Simulation summary

Within r2SCAN+U, Ac2NiOsO8 in P-1, #2 is found to have an energy separation to the next valence band of the same spin of 0.50 eV.

Within r2SCAN+rVV10, C8H7BrO2 in P21 is found to have a theoretical smallest direct gap of 3.28 eV.

GeC in P63/mmc, #194 (-1.2% [0001] uniaxial strain) was studied in HSE06 hybrid DFT, where its theoretical electronic band gap equals 0.97 eV.

Hf3AlC in Cmcm was studied in HSE12s, where its theoretical electronic band gap equals 0.00 eV.

WC-type VN was studied in r2SCAN meta-GGA, where its ΔHf equals -1.35 eV per atom. In experiments on VN (Fm-3m), the formation enthalpy is -217 kJ/mol (298 K).

Within r2SCAN+rVV10, Ni2Si3 in P63/mmc is found to have a D(E) averaged from about 0.2 eV below to about 0.2 eV above EF of 0.264 states/eV per atom.

La4O4Se3 in Amm2, #38 was studied in r2SCAN meta-GGA, where its shear modulus μ equals 31.5 GPa, its tensile modulus equals 83.7 GPa, its Poisson's ratio σ equals 0.33, its ρ equals 6.10 g/cm3, its bulk modulus of elasticity equals 80.2 GPa and its universal anisotropy factor AU equals 3.2. As measured, La4O4Se3 (Amm2) has a density of 6.19 g/cm³ (single crystal, directly measured density).

Within r2SCAN meta-GGA, the (0001) surface of SrPdTeO6 in P312 (ending in half a plane of Sr over 3 O) is found to have an energy of occupied surface states above the valence band maximum of 0.14 eV and a direction-averaged surface stress (tensile positive) of -0.9 N/m.

Within HSE03, Sr2Ni4SiGe3 in Amm2, #38 is found to have a V/N of 17.6 Å^3/atom.

Within r2SCAN+U+rVV10, CsCuCoBr5 in P-1, #2 is found to have an absolute value of the nuclear quadrupole coupling constant of cobalt of 12.2 MHz and a position of the highest-frequency peak in the cobalt NQR spectrum of 2.57 MHz.

A neutral Se-site vacancy in Mg3CdSe4 in Pmn21, #31 was studied in r2SCAN+rVV10, where its vacancy-induced change in total magnetic moment equals 0.00 Bohr magnetons.

Sc3C4 in P4/mmm, #123 was studied in r2SCAN meta-GGA, where its ΔHf equals -0.55 eV per atom.

Within r2SCAN meta-GGA, MnTl/amorphous Al2O3 (remark: a learned potential made the glass; this method failed a lab check: effective work function on HfO₂) is found to have a gate electrode EWF of 3.90 eV.

Within r2SCAN+rVV10, Ba2InO in Cmcm, #63 is found to have an absorption cross section per unit volume of a small sphere in water from 400 to 700 nm of 29 μm²/μm³ and an absorption cross section per unit volume of a small sphere in water from 700 to 1350 nm of 7.6 μm²/μm³.

Within r2SCAN meta-GGA, Y6NiSn2 in P-62m, #189 is found to have a Ni magnetic moment of 0.15 Bohr magnetons and a Sn magnetic moment of -0.06 Bohr magnetons.

Within r2SCAN with HSE06 band edges, a Cd-site vacancy in Cd2SnGeP4 in I-4, #82 (Wyck. 2c, x/a = 0, y/b = 0.5, z/c = 0.25) (remark: further charges may be stable) is found to have a photoluminescence linewidth at room temperature for recombination of a conduction-band electron with the defect in charge state +1 of 0.26 eV.

Ca3Ga2Sn2 in Immm, #71 was studied in r2SCAN meta-GGA, where its R(450 nm) equals 51 %, its R(550 nm) equals 46 %, its R(633 nm) equals 44 % and its R(650 nm) equals 43 %.

Within r2SCAN+U, Ba2YFe3O8 in P4/mmm (at 600 K) is found to have a frequency ω at which the normalized cumulative κL reaches 50% of 76 cm-1 and a frequency ω at which the normalized cumulative κL reaches 90% of 350 cm-1.

NiSeTe in P213 was studied in DFT-LDA, where its ΔHf equals -0.29 eV per atom.

C10H6N2O4 in C2/c, #15 was studied in r2SCAN meta-GGA, where its r2SCAN gap without SOC equals 2.50 eV.

Within r2SCAN meta-GGA, ε-Ti2N in P42/mnm is found to have a lattice constant a of 4.935 Å, a unit-cell parameter c of 3.023 Å, a ρ of 4.950 g/cm3, an avg. NN distance rNN of 2.071 Å and an average distance between Ti and its 3 nearest neighbours of 2.072 Å. In the lab, it shows a = 4.945, c = 3.034 Å (rutile) and a density of 4.913 g/cm³ (X-ray density).

Within r2SCAN+U, Na6CrCl8 in I4/mmm, #139 is found to have a NV (300 K) of 2.4e+20 cm⁻³, an energy separation to the next valence band of the same spin of 1.11 eV and a splitting between the highest spin-up and highest spin-down valence states of 2.56 eV.

Within r2SCAN+rVV10, C6H12N2O7Te in P-1, #2 is found to have a ΔHf of -0.60 eV per atom.

Within r2SCAN meta-GGA, a neutral Li-site vacancy in Li2PtH2 in Immm, #71 (μ_Li at the Li-rich limit) is found to have an unrelaxed formation energy E_f of 1.53 eV and a ΔM_net of 0.0 Bohr magnetons.

Within r2SCAN meta-GGA, La3RhAu5In3 in P3m1, #156 is found to have a second-largest principal plasma energy ħω_p as a fraction of the largest of 1, a fraction of incident solar radiation absorbed by a flat surface of 36 %, a visible light transmission (VLT) at 10 nm film thickness of 44 %, a −Re(ε)/Im(ε) at a wavelength of 633 nm of 0.76, a reflectance at 633 nm of 63 % and an absolute reflectance anisotropy between polarizations at 633 nm of 15 points.

Within r2SCAN meta-GGA, Ba3RuO5 in C2/m, #12 (remark: the magnetic order is undecided) is found to have a net magnetization of 0.22 μB per atom.

Zn3SnS2F6 in P-3m1, #164 was studied in r2SCAN meta-GGA, where its CBM effective mass equals 0.50 m_0.

Mg2Au3Zn in P4/mmm was studied in r2SCAN meta-GGA, where its interband ε2 at 3 eV equals 3.4 and its interband ε2 at 5 eV equals 3.0.

sulvanite-type Cu3NbSe4 was studied in HSE06 hybrid DFT, where its theoretical smallest direct gap equals 2.74 eV and its theoretical Eg^SOC equals 2.18 eV. Measurements on Cu3NbSe4 (P-43m) find a smallest direct gap of 2.45 eV (powder, optical absorption) and a band gap of 2.14 eV (powder, optical absorption).

Within HSEsol, MgInBr3 in Pnma, #62 is found to have a theoretical Eg (direct) of 3.072 eV.

CsRbAgSb in Ama2, #40 (+3% equibiaxial strain in (001), other strain components zero) was studied in r2SCAN meta-GGA, where its total (electronic + ionic) dielectric constant equals 12.3.

Within r2SCAN meta-GGA, SrF2 in P-62m, #189 is found to have a hole eff. mass (ab plane) of 7.2 m_0 and an effective hole mass along the crystallographic c axis of 3.8 m_0.